harmonic phonons (r2SCAN+U, with PBE+U's Born charges) gives Ba₂NiUO₆ (No. 225) a r2SCAN+U top-to-bottom frequency ratio of the first phonon gap (1 if gapless) of 1.04, a vibrational zero-point energy at the r2SCAN+U level of 49.9 meV per atom, a vibrational entropy at 298 K (r2SCAN+U) of 262 J/(mol K), a harmonic isochoric heat capacity at 298 K from r2SCAN with a Hubbard U correction of 211 J/(mol K) and an octahedral tilt frequency ω_tilt (r2SCAN+U, negative if imaginary) of 59 1/cm.

harmonic phonons (r2SCAN+U, with PBEsol+U's Born charges) predicts that orthorhombic perovskite NaCoF₃ has a r2SCAN+U top-to-bottom frequency ratio of the first phonon gap (1 if gapless) of 1.05, a vibrational zero-point energy at the r2SCAN+U level of 45.6 meV per atom, a vibrational entropy at 298 K (r2SCAN+U) of 126.5 J/(mol K) and a harmonic isochoric heat capacity at 298 K from r2SCAN with a Hubbard U correction of 109.5 J/(mol K).

harmonic phonons (r2SCAN+U, with PBEsol+U's Born charges) predicts that LiVO2 (I41/amd) has a r2SCAN+U top-to-bottom frequency ratio of the first phonon gap (1 if gapless) of 1, a vibrational zero-point energy at the r2SCAN+U level of 70.9 meV per atom, a vibrational entropy at 298 K (r2SCAN+U) of 60.8 J/(mol K) and a harmonic isochoric heat capacity at 298 K from r2SCAN with a Hubbard U correction of 74.8 J/(mol K).

harmonic phonons (r2SCAN+U, with PBEsol+U's Born charges) predicts that NiCoO₂ (No. 166) has a r2SCAN+U top-to-bottom frequency ratio of the first phonon gap (1 if gapless) of 1, a vibrational zero-point energy at the r2SCAN+U level of 57.9 meV per atom, a vibrational entropy at 298 K (r2SCAN+U) of 78.0 J/(mol K) and a harmonic isochoric heat capacity at 298 K from r2SCAN with a Hubbard U correction of 81.6 J/(mol K).

r2SCAN+U, harmonic gives LiNi3O4 (C2/m) a r2SCAN+U top-to-bottom frequency ratio of the first phonon gap (1 if gapless) of 1, a vibrational zero-point energy at the r2SCAN+U level of 64.8 meV per atom and a vibrational entropy at 298 K (r2SCAN+U) of 137.6 J/(mol K).

harmonic phonons (r2SCAN+U, with PBEsol+U's Born charges) predicts that LiCo₂O₄ (No. 10) (element: Li) has a r2SCAN+U top-to-bottom frequency ratio of the first phonon gap (1 if gapless) of 1, a vibrational zero-point energy at the r2SCAN+U level of 80.4 meV per atom, a vibrational entropy at 298 K (r2SCAN+U) of 95.2 J/(mol K), a harmonic isochoric heat capacity at 298 K from r2SCAN with a Hubbard U correction of 121.1 J/(mol K), a mean lithium vibration frequency ⟨ω⟩ at the r²SCAN+U level of 294 1/cm and a Li mean force constant ⟨F⟩ from r2SCAN+U of 40 N/m.

harmonic phonons (r2SCAN+U, with PBEsol+U's Born charges) predicts that Li₂CuCoO₄ (No. 74) has a r2SCAN+U top-to-bottom frequency ratio of the first phonon gap (1 if gapless) of 1, a vibrational zero-point energy at the r2SCAN+U level of 73.7 meV per atom, a vibrational entropy at 298 K (r2SCAN+U) of 113.6 J/(mol K) and a harmonic isochoric heat capacity at 298 K from r2SCAN with a Hubbard U correction of 146.4 J/(mol K).

harmonic phonons (r2SCAN+U, with PBEsol+U's Born charges) gives AgUF6 (P42/m) a r2SCAN+U top-to-bottom frequency ratio of the first phonon gap (1 if gapless) of 1.06, a vibrational zero-point energy at the r2SCAN+U level of 42.0 meV per atom, a vibrational entropy at 298 K (r2SCAN+U) of 248.0 J/(mol K) and a harmonic isochoric heat capacity at 298 K from r2SCAN with a Hubbard U correction of 176.0 J/(mol K).

harmonic phonons (r2SCAN+U, with PBEsol+U's Born charges) gives Mn2O(SO4) (I41/amd) a r2SCAN+U top-to-bottom frequency ratio of the first phonon gap (1 if gapless) of 1.12, a vibrational zero-point energy at the r2SCAN+U level of 78.9 meV per atom, a vibrational entropy at 298 K (r2SCAN+U) of 168.0 J/(mol K) and a harmonic isochoric heat capacity at 298 K from r2SCAN with a Hubbard U correction of 141.6 J/(mol K).

harmonic phonons (r2SCAN+U, with PBEsol+U's Born charges) gives LiNiO₂ (No. 14) a r2SCAN+U top-to-bottom frequency ratio of the first phonon gap (1 if gapless) of 1, a vibrational zero-point energy at the r2SCAN+U level of 71.6 meV per atom, a vibrational entropy at 298 K (r2SCAN+U) of 60.4 J/(mol K) and a harmonic isochoric heat capacity at 298 K from r2SCAN with a Hubbard U correction of 74.4 J/(mol K).

harmonic phonons (r2SCAN+U, with PBEsol+U's Born charges) gives Ce₂O₃ (No. 164) a r2SCAN+U top-to-bottom frequency ratio of the first phonon gap (1 if gapless) of 1, a vibrational zero-point energy at the r2SCAN+U level of 47.0 meV per atom, a vibrational entropy at 298 K (r2SCAN+U) of 132.0 J/(mol K) and a harmonic isochoric heat capacity at 298 K from r2SCAN with a Hubbard U correction of 107.5 J/(mol K). In the lab, Ce2O3 (P-3m1) shows a standard entropy of 36 cal/(mol K) (298 K) and a heat capacity of 114.6 J/(mol K) (298.15 K, evaluated compilation).

harmonic phonons (r2SCAN+U, with PBEsol+U's Born charges) gives Li₂CoO₃ (No. 70) a r2SCAN+U top-to-bottom frequency ratio of the first phonon gap (1 if gapless) of 1, a vibrational zero-point energy at the r2SCAN+U level of 78.6 meV per atom, a vibrational entropy at 298 K (r2SCAN+U) of 78.0 J/(mol K) and a harmonic isochoric heat capacity at 298 K from r2SCAN with a Hubbard U correction of 106.2 J/(mol K).

harmonic phonons (r2SCAN+U, with PBEsol+U's Born charges) gives layered LiFeO₂ (No. 166) a r2SCAN+U top-to-bottom frequency ratio of the first phonon gap (1 if gapless) of 1, a vibrational zero-point energy at the r2SCAN+U level of 65.9 meV per atom, a vibrational entropy at 298 K (r2SCAN+U) of 66.8 J/(mol K) and a harmonic isochoric heat capacity at 298 K from r2SCAN with a Hubbard U correction of 77.6 J/(mol K). In the lab, LiFeO2 (alloy, Fm-3m) shows a heat capacity of 82.88 J/(mol K) (298.15 K, National Bureau of Standards selected value). In the lab, LiFeO2 (phase not stated) shows a standard entropy of 75.3 J/(mol K) (298 K).

harmonic phonons (r2SCAN+U, with PBE+U's Born charges) predicts that calcite-type CrBO₃ has a r2SCAN+U top-to-bottom frequency ratio of the first phonon gap (1 if gapless) of 1.02, a vibrational zero-point energy at the r2SCAN+U level of 107.5 meV per atom, a vibrational entropy at 298 K (r2SCAN+U) of 54.5 J/(mol K) and a harmonic isochoric heat capacity at 298 K from r2SCAN with a Hubbard U correction of 73.0 J/(mol K).

harmonic phonons (r2SCAN+U, with PBE+U's Born charges) predicts that ilmenite-type NiMnO3 (R-3) has a r2SCAN+U top-to-bottom frequency ratio of the first phonon gap (1 if gapless) of 1.1, a vibrational zero-point energy at the r2SCAN+U level of 76.7 meV per atom, a vibrational entropy at 298 K (r2SCAN+U) of 73.0 J/(mol K) and a harmonic isochoric heat capacity at 298 K from r2SCAN with a Hubbard U correction of 89.0 J/(mol K).

harmonic phonons (r2SCAN+U, with PBEsol+U's Born charges) predicts that Li₁₀Ni₂Mn₃O₁₅ (No. 12) has a r2SCAN+U top-to-bottom frequency ratio of the first phonon gap (1 if gapless) of 1, a vibrational zero-point energy at the r2SCAN+U level of 78.5 meV per atom, a vibrational entropy at 298 K (r2SCAN+U) of 393 J/(mol K) and a harmonic isochoric heat capacity at 298 K from r2SCAN with a Hubbard U correction of 531 J/(mol K).

harmonic phonons (r2SCAN+U, with PBE+U's Born charges) gives Rb₂CaVF₆ (No. 225) a r2SCAN+U top-to-bottom frequency ratio of the first phonon gap (1 if gapless) of 1.14, a vibrational zero-point energy at the r2SCAN+U level of 39.3 meV per atom, a vibrational entropy at 298 K (r2SCAN+U) of 311 J/(mol K), a harmonic isochoric heat capacity at 298 K from r2SCAN with a Hubbard U correction of 223 J/(mol K) and an octahedral tilt frequency ω_tilt (r2SCAN+U, negative if imaginary) of 56 1/cm.

harmonic phonons (r2SCAN+U, with PBEsol+U's Born charges) gives Li₂NiCoO₄ (No. 13) a r2SCAN+U top-to-bottom frequency ratio of the first phonon gap (1 if gapless) of 1, a vibrational zero-point energy at the r2SCAN+U level of 75.5 meV per atom, a vibrational entropy at 298 K (r2SCAN+U) of 111.2 J/(mol K) and a harmonic isochoric heat capacity at 298 K from r2SCAN with a Hubbard U correction of 144.8 J/(mol K).